Calculated properties

We ran HSE06 on Ac2HfN2S2 [I4/mmm] (-1.5% uniaxial strain along [001]) and found that its mean electron mass is 0.39 electron masses.
We ran r²SCAN+rVV10 on C12H16N6NiO2S2 [P-1] and found that its mean electron mass is 6.00 electron masses.
When unstrained SiS2 (bulk chain structure of edge-sharing tetrahedra, Ibam) is measured, the highest zone-centre phonon is 630 cm⁻¹ (Raman). When SiS2 [Pna21] (+1.5% biaxial strain in the (001) plane) is calculated with PET-OMAD-S (machine-learned potential) (remark: without LO-TO splitting), the top optical phonon is 558 cm⁻¹.
When Mn$_2$TiAs$_4$ [C2/m, monoclinic] is calculated with r2SCAN, the largest spin moment within a sphere is 3.18 μB.
When Zn$_4$Ir$_4$Ba$_3$ [I-43m, cubic] is calculated with r2SCAN, the energy above competing phases is 36 meV/atom and the states at Fermi level is 0.05 per eV per atom.
When Li6P2Te7Se [Pm] is calculated with PBEsol, the density is 4.011 g/cm³, the mean distance to the nearest neighbour is 2.489 Å, the lattice constant a is 6.930 Å, the lattice constant b is 8.703 Å, the lattice constant c is 7.384 Å and the β of the conventional cell is 90.31 °.
When Ga$_3$AsTe$_3$ [Pmn2$_1$, orthorhombic] is calculated with r²SCAN+rVV10, the electron density of states mass is 0.42 m_e, the effective density of conduction states at 300 K is 6.9e+18 per cm³, the distance to the next conduction band is 0.00 eV, the hole mass is 0.52 m_e, the hole density of states mass is 1.2 m_e and the effective density of valence states at 300 K is 3.1e+19 per cm³.
When Ti$_2$Zn$_2$CaO$_7$ [Imm2, orthorhombic] is calculated with r2SCAN, the refractive indices for light polarised (along a) is 2.220, the refractive indices for light polarised (along b) is 2.109 and the refractive indices for light polarised (along c) is 2.034.
We ran r2SCAN on Ni$_4$GdB [P6/mmm, hexagonal] and found that its log moment slope with log volume is 0.15 and its hydrostatic bulk modulus is 170 GPa.
When VBF$_5$ [C2/c, monoclinic] is calculated with r²SCAN+U, the electron mass (at 10° from the normal to the bc plane) is 2.0 m_e, the electron mass (along b) is 2.2 m_e and the electron mass (at 10° from c) is 3.5 m_e.
We ran r²SCAN shifted to the HSE06 gap + spin-orbit coupling on In$_2$PbCl$_4$ [Pbam, orthorhombic] and found that its refractive index at 589 nm (along a) is 2.30, its refractive index at 589 nm (along b) is 2.25 and its refractive index at 589 nm (along c) is 2.33.
We ran r2SCAN on the 197Au Mössbauer spectrum of TiPdAuAl [F-43m] and found that its quadrupole splitting (Au) is 0.00 mm/s.
We ran PBEsol on a neutral missing magnesium atom ($\mathrm{v_{Mg}}$) in Y$_2$MgGeO$_6$ [R-3, rhombohedral] (40-atom host supercell) and found that its net spin moment of the cell is 2 μB and its largest spin moment on one atom is 0.162 μB.
We ran r²SCAN+rVV10 on Zr-ended orthorhombic perovskite-structured CaZrO$_3$ (010) covered by Tl (0001) and found that its spacing is 2.62 Å.
When V2Al [Cmcm] is calculated with r²SCAN+D3(BJ), the energy of formation is -0.20 eV per atom.
When the (100) surface of Cu$_5$Zr [F-43m, cubic] is calculated with r2SCAN, the surface energy is 1.78 J/m².
When Al$_3$Ag$_4$ [P-1, triclinic] is calculated with r2SCAN (remark: metallic, and in good metals electrons carry most of the heat), the bulk over shear modulus is 2.89, the longitudinal sound speed is 4.52 km/s, the transverse sound speed is 2.20 km/s, the mean sound speed is 2.47 km/s, the Debye temperature is 290 K and the minimum lattice thermal conductivity is 0.77 W/(m K).
We ran r²SCAN + spin-orbit coupling on ZnLiRbO$_2$ [I-4m2, tetragonal] and found that its valence spin splitting is 5 meV and its conduction spin splitting is 0.00 meV.
When GaSc$_4$Te [P4/nmm, tetragonal] is calculated with r²SCAN+rVV10, the calculated band gap is 0.00 eV.
We ran r2SCAN on In$_2$MgSr$_3$ [Cmmm, orthorhombic] and found that its calculated band gap is 0.00 eV.
When W5Si3-type Cr$_5$Si$_3$ is calculated with PBE, the spin moment of Cr is 0.00 μB and the spin moment of Si is 0.00 μB.
When BeTl$_2$SiTe$_4$ [I-42m, tetragonal] is calculated with r²SCAN+rVV10, the energy above hull is 10 meV/atom, the cohesive energy is 3.23 eV/atom, the density is 6.79 g/cm³ and the formation energy with spin-orbit coupling is -0.264 eV/atom.
When a missing fluorine atom ($\mathrm{v_{F}}$) in In$_2$CaF$_8$ [C2/m, monoclinic] (atomic position 4i: 0.19, 0, 0.81) is calculated with HSE06, the transition level above valence band (+1/0) is 5.81 eV, the transition level below conduction band (+1/0) is 1.09 eV, the transition level above valence band (0/-1) is 5.82 eV and the transition level below conduction band (0/-1) is 1.08 eV.
When the (100) surface of Pd$_5$S$_2$ [C2/c, monoclinic] (half a layer of Pd termination above Pd and S) is calculated with r2SCAN, the surface energy is 0.70 J/m².
When a native antimony interstitial ($\mathrm{Sb_{i}}$) in YSbSe$_3$ [P2$_1$/m, monoclinic] (at the chemical potential limit most favorable to the defect) is calculated with r²SCAN+rVV10 with HSE06 band edges (remark: further charges may be stable), the formation energy with Fermi level in mid gap is 1.69 eV.
When the (100) surface of AgPdCaSi$_2$ [I-4m2, tetragonal] (4.2 Å thick film) is calculated with HSE06, the calculated band gap is 0.00 eV.
When AuZr$_2$O [Cmcm, orthorhombic] is calculated with r2SCAN, the mean Bader basin volume (Zr) is 14.9 Å³, the mean Bader basin volume (Au) is 23.6 Å³ and the mean Bader basin volume (O) is 10.6 Å³.
We ran r2SCAN on Y8RuPd2 [C2/m] and found that its magnetisation is 0.020 T and its spin polarisation at Fermi level is -4 %.
We ran r2SCAN on Ir$_6$VNb [P-6m2, hexagonal] and found that its plasma frequency is 4.87 eV, its rms Fermi velocity is 6.08 ×10⁵ m/s, its resistivity times mean free path is 13.1 ×10⁻¹⁶ Ω m², its lowest plasma frequency is 4.56 eV, its highest plasma frequency is 5.44 eV and its resistivity times mean free path along best axis is 10.3 ×10⁻¹⁶ Ω m².
We ran r2SCAN on TaO$_2$F (tantalum dioxyfluoride) [Cc, monoclinic] and found that its mean Bader charge (Ta) is 3.12 e, its mean Bader charge (O) is -1.18 e and its mean Bader charge (F) is -0.77 e.
We ran HSE06 on GaLa$_4$Te$_3$ [P2/c, monoclinic] and found that its calculated band gap with spin-orbit coupling is 0.00 eV.
We ran HISS+SOC on Sc$_6$As$_2$PSe$_3$ [C2/m, monoclinic] and found that its volume is 19.8 Å³ per atom.